compound, symmetry, experiment, method, volume [Å³ per atom]
CoLaP, No. 109, -, PET-OMat-S (machine-learned potential), 18.9
rhenium(VII) oxide, No. 19, volume 14.38 Å³/atom (diffraction), vdW-DF-cx, 14.8
CuTi2Si4, No. 63, -, DFT (r2SCAN), 13.8
TiO2, I41/amd, "TiO2 (P42/mnm): volume 10.39 Å³/atom (300 K, diffraction)", rigid-ion Morse (force field), 23.3
TiPtSi, F-43m, -, PET-OMAD-S (machine-learned potential), 16.6
AlZn3Pt4, No. 139, -, DFT (PBEsol), 14.0
CaLi2GeSe4, No. 121, -, DFT (r2SCAN), 23.1
Zn2MnH5, No. 44, -, DFT (r2SCAN), 7.9